Computed values

With r2SCAN+U+rVV10, we obtain for MnCrCl6 (space group C2) a theoretical bandgap in the monolayer limit of 0.67 eV.
Calculations on BaCu<sub>2</sub>ZrS<sub>4</sub> (space group I222) with DFT-r2SCAN yield a hole effective mass along [001] of 0.51 m₀, a b-axis hole effective mass of 0.56 m₀ and a m*<sub>h</sub>,a of 1.7 m₀.
Calculations on MnFeSi<sub>2</sub> (space group P2<sub>1</sub>) with DFT-r2SCAN yield a C<sub>44</sub> of 110 GPa, a C<sub>55</sub> of 110 GPa, a C<sub>66</sub> of 115 GPa, a C<sub>15</sub> of 5.0 GPa, a C<sub>25</sub> of 9.5 GPa and a C<sub>35</sub> of -1.7 GPa.
Calculations on C<sub>3</sub>H<sub>5</sub>NO<sub>2</sub>SZn (space group P2<sub>1</sub>2<sub>1</sub>2<sub>1</sub>) with DFT-r2SCAN (remark: signs depend on the cell's orientation) yield a nonlinear optical coefficient d<sub>14</sub> of 0.49 pm/V.
Calculations on CsLiUP<sub>2</sub>S<sub>8</sub> (space group R-3c) with r2SCAN+rVV10 shifted to the HSE06 gap yield a theoretical absorption threshold measured from the band-gap energy of 0.16 eV, a photon energy at which the direct absorption coefficient reaches 10 μm⁻¹ of 3.63 eV, a linear absorption coefficient (direct transitions, 589 nm) of 0.00 per μm and a η<sub>max</sub> of an ideal 0.5 μm thick solar cell (direct transitions only) of 4.9 %.
Calculations on FrVN<sub>2</sub> (space group Fd-3m) with DFT-r2SCAN yield a CBM effective mass of 0.38 m₀.
With DFT-r2SCAN, we obtain for the (100) surface of SrMgP2O7 (space group P21/c) a surface ionization potential (IP) of 5.6 eV.
Calculations on GdCo2Si2 (space group I4/mmm) with DFT-r2SCAN yield a cell volume per atom of 15 Å3/atom.
With DFT-PBEsol, we obtain for CaSc3N (space group Pm-3m) a lowest optical phonon frequency at Γ (imaginary shown as negative) of 167.7 1/cm.
Calculations on LaSc<sub>2</sub>NSe<sub>2</sub> (space group P-3m1) with MACE-MPA-0 (machine-learned potential) yield a lowest optical phonon frequency at Γ (imaginary shown as negative) of 81.87 1/cm.
Calculations on UO<sub>2</sub>(H<sub>2</sub>AsO<sub>4</sub>)<sub>2</sub>·H<sub>2</sub>O (space group C2/c) with r2SCAN and r2SCAN+rVV10 yield a high-frequency dielectric constant of 3.03, a RI of 1.74, a refractive index anisotropy (Δn) of 0.038, an optical reflectivity at photon energies below E<sub>g</sub> of 0.073, an α<sub>e</sub> of 20.1 Å³ per formula unit and a highest polar longitudinal optical phonon frequency of 3758 1/cm.
Calculations on Ni<sub>3</sub>Te<sub>2</sub> (space group Ibam) with DFT-r2SCAN yield a theoretical E<sub>g</sub> (with SOC) of 0.00 eV.
Calculations on CdAl4As4Se (space group R3m) with r2SCAN + spin-orbit coupling yield an intrinsic S at T = 900 K (DOS scattering model) of -561 μV/K.
With DFT-r2SCAN, we obtain for ordered Cd<sub>0.5</sub>Zn<sub>0.5</sub>SiP<sub>2</sub> (space group I-4) an average volume of cadmium atoms by Bader partitioning of 20.2 Å3, an average volume of zinc atoms by Bader partitioning of 14.6 Å3, an average volume of silicon atoms by Bader partitioning of 8.9 Å3 and an average volume of phosphorus atoms by Bader partitioning of 27.0 Å3.
With DFT-HSE06, we obtain for KNa<sub>2</sub>TlCl<sub>4</sub> (space group P2/m) a theoretical min. direct gap of 4.83 eV, a theoretical E<sub>g</sub> (with SOC) of 4.26 eV and a theoretical spin-orbit-corrected direct band-gap energy of 4.59 eV.
With DFT-r2SCAN, we obtain for In3CdBi (space group P21/m) (remark: doubtful) a mean density of states in a window of roughly ±0.2 eV centred on E<sub>F</sub> of 0.410 states/eV per atom.
With DFT-r2SCAN, we obtain for PdIn (space group P213) a formation enthalpy of -0.6 eV per atom. In experiments on PdIn (Pm-3m), the formation enthalpy is -122.8 kJ/mol (powder, 320 K, liquid-tin solution calorimetry).
With DFT-r2SCAN, we obtain for Zr<sub>2</sub>CBi (space group P6<sub>3</sub>/mmc) an Im ε<sub>inter</sub> at ħω = 3 eV of 11 and an Im ε<sub>inter</sub> at ħω = 5 eV of 12.
With r2SCAN+U, we obtain for K2UI5 (space group Pnma) a magnetic moment of 0.4 μ_B/atom.
Calculations on Co<sub>4</sub>Ga<sub>3</sub>Sn (space group R-3m) with DFT-r2SCAN yield a shear modulus μ of 73.9 GPa, a Young's modulus of elasticity of 193 GPa, a Poisson's ratio of 0.31, a crystal density of 9.29 g/cm3, a bulk modulus −V(∂P/∂V) of 164 GPa and a Ranganathan–Ostoja-Starzewski anisotropy index of 0.30.
Calculations on InCrSbO<sub>6</sub> (space group P4<sub>2</sub>nm) with r2SCAN+U yield a T<sub>C</sub> of 20 K, a mean-field ordering temperature of 26 K, a Curie–Weiss temperature of 26 K, a bandwidth of spin-wave excitations of 14 meV, a D<sub>sw</sub> of 26 meV Å² and an A<sub>exch</sub> of 0.21 pJ/m.
Calculations on cubic lithium selenide (111) on top of rhombohedral bismuth telluride (0001) with r2SCAN+rVV10 yield a work of separation of 0.29 J/m², a shortest film–substrate distance of 2.91 angstrom and an interfacial dipole energy of -0.10 eV.
With r2SCAN+rVV10, we obtain for C<sub>20</sub>H<sub>13</sub>BrClN<sub>3</sub>O (space group P-1) an EFG tensor eigenvalue V<sub>zz</sub> for O of -18.3 ×10²¹ V/m², a (V<sub>xx</sub> − V<sub>yy</sub>)/V<sub>zz</sub> at the O site of 0.33, an unsigned quadrupole coupling constant (QCC) of O of 11.3 MHz, a highest pure quadrupole resonance frequency of oxygen of 3.33 MHz, an EFG tensor eigenvalue V<sub>zz</sub> for Br of 73.4 ×10²¹ V/m² and a (V<sub>xx</sub> − V<sub>yy</sub>)/V<sub>zz</sub> at the Br site of 0.12.
With r2SCAN+rVV10, we obtain for MgNi<sub>2</sub>Bi (space group P3) a formation enthalpy of -0.1 eV per atom.
With MACE-MPA-0 (machine-learned potential), we obtain for Mg<sub>3</sub>HfAu<sub>4</sub> (space group P4/mmm) a formation enthalpy of -0.6 eV per atom.
Calculations on ordered Sc<sub>0.25</sub>Ga<sub>0.25</sub>Al<sub>0.5</sub>N (space group Pmm2) with DFT-r2SCAN yield a maximum distance from Al to its first-shell neighbors of 1.918 angstrom.
Calculations on KCoPO<sub>4</sub>·H<sub>2</sub>O (space group Pc) with DFT-HSE06 yield a high-frequency dielectric constant of 2.61, a RI of 1.61, a refractive index anisotropy (Δn) of 0.055, an optical reflectivity at photon energies below E<sub>g</sub> of 0.055 and an α<sub>e</sub> of 9.19 Å³ per formula unit.
With DFT (LDA), we obtain for Lu2NBi (space group P4/nmm) a theoretical band gap E<sub>g</sub> of 0.0 eV.
Calculations on ZrTiPdAu (space group P4mm) with DFT-r2SCAN yield a cell volume per atom of 18 Å3/atom.
With r2SCAN+rVV10, we obtain for Cu<sub>6</sub>TiNbTe<sub>8</sub> (space group P-4m2) a reflection dip wavelength λ<sub>dip</sub> of 440 nm and a dip reflectance of 33 %.
Calculations on Mn5Ni (space group P-62m) with DFT-HSE06 yield a mean density of states in a window of roughly ±0.2 eV centred on E<sub>F</sub> of 0.643 states/eV per atom.
With r2SCAN+U, we obtain for Ca<sub>5</sub>VO<sub>6</sub> (space group C2/m) a cell volume per atom of 13 Å3/atom.